Task: estimate the HSE result for ZrPt₂Ni [P4/mmm].
Answer: ΔE_f -0.99 eV/atom

Q: What does r²SCAN+rVV10 give for CsAgCeBr₆ [P3̄1c]?
A: The ΔE_f is -1.52 eV/atom.

Task: estimate the rMS-RPBEl result for TaVSi₄ [P4/mmm] (1/1 SL).
Answer: ΔE_f -0.37 eV/atom

Task: estimate the r²SCAN+rVV10 result for Ba4TeS5 [C2/m].
Answer: ΔE_f -1.83 eV/atom

Q: What does rev-vdW-DF2 give for SbAs₃Se₆ [P2₁/m]?
A: The ΔE_f is -0.15 eV/atom.

Task: estimate the r²SCAN+rVV10 result for 3R-TaS₂.
Answer: ΔE_f -1.21 eV/atom
As measured, TaS2 (P63/mmc) has a formation enthalpy of -354 kJ/mol (powder, Kubaschewski's thermochemical tables).

Task: estimate the DFT-LDA result for SrAg₂P₄ [I4/mmm] (remark: doubtful: it includes the strain energy of another functional's geometry).
Answer: ΔE_f -0.23 eV/atom

Q: What does r²SCAN give for LiTi₆C₅O₂ [R3m]?
A: The ΔE_f is -1.53 eV/atom.

Q: What does r²SCAN+U give for La3LuCu2O8 [P4mm]?
A: The ΔE_f is -2.94 eV/atom.

Task: estimate the DFT-LDA result for K2OsZnC6N6 [Fm-3m].
Answer: ΔE_f -0.12 eV/atom

Q: What does r²SCAN give for Zr₂AuAl [P4/mmm]?
A: The ΔE_f is -0.53 eV/atom.

Q: What does DFT-LDA give for Sn₃Ge₅ [I4̄2m] (remark: doubtful: it includes the strain energy of another functional's geometry)?
A: The ΔE_f is 0.14 eV/atom.

Q: What does r²SCAN give for Ba₂BiMgO₆ [Fm3̄m]?
A: The ΔE_f is -2.18 eV/atom.

Task: estimate the r²SCAN result for Rh₂CdIn [P4/mmm].
Answer: ΔE_f -0.38 eV/atom

Task: estimate the r²SCAN+D3(BJ) result for SnZr2S2Se4 [C2].
Answer: ΔE_f -1.22 eV/atom

Q: What does r²SCAN give for TiTa₂Nb [Fm3̄m]?
A: The ΔE_f is 0.06 eV/atom.

Q: What does r²SCAN give for SrIn₂O₄ [Pnma]?
A: The ΔE_f is -2.25 eV/atom.

Task: estimate the GGA-PBEsol result for K₂NaUBr₆ [Fm3̄m].
Answer: ΔE_f -1.54 eV/atom

Task: estimate the r²SCAN result for La₂ScPt₃Al₄ [P4̄m2].
Answer: ΔE_f -1.00 eV/atom

Task: estimate the HSE06+D3 result for CsOs2O6 [Fd-3m].
Answer: ΔE_f -1.10 eV/atom

Task: estimate the r²SCAN result for Ag5Zn2Al5 [C2/m].
Answer: ΔE_f 0.01 eV/atom

Q: What does r²SCAN give for Sc2Pt [Pnma]?
A: The ΔE_f is -1.05 eV/atom.

Q: What does r²SCAN give for CaIrIn₃ [Pnma]?
A: The ΔE_f is -0.47 eV/atom.

Q: What does r²SCAN+rVV10 give for RbGdS₂ [R3̄m]?
A: The ΔE_f is -2.14 eV/atom.

Q: What does PBEsol+D3(BJ) give for HgCu₅ [P6̄2m] (remark: doubtful: it includes the strain energy of another functional's geometry)?
A: The ΔE_f is 0.08 eV/atom.

Task: estimate the r²SCAN result for K₂BaRhO₄ [I4̄m2].
Answer: ΔE_f -1.69 eV/atom

Q: What does r²SCAN give for Pt₃Au₇ [C2/m]?
A: The ΔE_f is 0.04 eV/atom.

Task: estimate the r²SCAN result for Zn₄N [Pm3̄m].
Answer: ΔE_f 0.37 eV/atom

Q: What does PET-OMAD-S (machine-learned potential) give for In₂GaAs₃ [Imm2]?
A: The ΔE_f is -0.23 eV/atom.

Q: What does r²SCAN give for TiNiSi [F4̄3m]?
A: The ΔE_f is -0.82 eV/atom.

Task: estimate the GGA-PBEsol result for Sc₂InS [R3m].
Answer: ΔE_f -1.24 eV/atom

Task: estimate the rVV10 result for YClBr₂ [C2/m].
Answer: ΔE_f -2.29 eV/atom